Calculated properties

At the r2SCAN meta-GGA level, LiHg2Zn (space group Cmcm) shows a volume of 18.3 Å³/atom.

At the r2SCAN meta-GGA level, matlockite-type SrClF shows a volume of 19.8 Å³/atom. As measured, it has a volume of 19.74 Å³/atom (diffraction).

According to r2SCAN meta-GGA, MgCl<sub>2</sub> (space group No. 62) has a volume of 22.3 Å³/atom. Experimentally, MgCl2 (P-3m1) has a volume of 22.68 Å³/atom (diffraction).

According to r2SCAN+U, Ca<sub>4</sub>FeO<sub>5</sub> (space group No. 5) has a volume of 13.0 Å³/atom.

At the HSE06 hybrid DFT level, Ca<sub>2</sub>BeAsP (space group No. 36) shows a volume of 22.1 Å³/atom.

According to r2SCAN meta-GGA, Cs6Tl2Pb7 (space group P1) has a volume of 51.8 Å³/atom.

At the PET-OMat-S (machine-learned potential) level, zinc-blende CdTe (space group F-43m) (-3% uniaxial strain along [001]) shows a volume of 36.1 Å³/atom. In the lab, unstrained CdTe (F-43m) shows a volume of 34.01 Å³/atom (diffraction).

At the r2SCAN meta-GGA level, TiTaC<sub>2</sub> (space group No. 166) shows a volume of 10.6 Å³/atom.

At the r2SCAN meta-GGA level, TiWN<sub>2</sub> (space group No. 194) shows a volume of 9.9 Å³/atom.

According to r2SCAN+rVV10, LiBiO<sub>2</sub> (space group No. 43) has a volume of 13.6 Å³/atom. As measured, LiBiO2 (Ibam) has a volume of 14.51 Å³/atom (diffraction).

According to MEAM (force field), Cu (under 6 GPa) has a volume of 11.3 Å³/atom. Experiment gives Cu (Fm-3m) at ambient pressure a volume of 11.81 Å³/atom (diffraction).

At the DFT (PBEsol) level, Ca<sub>2</sub>NbSnO<sub>6</sub> (space group No. 87) shows a volume of 12.8 Å³/atom.

According to SCAN, HfSnO4 (space group P-4m2) has a volume of 11.1 Å³/atom.

According to MACE-MPA-0 (machine-learned potential), Nb (under biaxial strain of -0.75% in the (001) plane) has a volume of 18.1 Å³/atom. In experiments on unstrained Nb (Im-3m), the volume is 18.56 Å³/atom (diffraction).

At the GFN1-xTB (tight binding) level, white tin (Sn) shows a volume of 22.3 Å³/atom. Experimentally, Sn (I41/amd) has a volume of 27.06 Å³/atom (298 K, diffraction).

According to r2SCAN meta-GGA, Ta2NbN3 (space group P-6m2) has a volume of 10.8 Å³/atom.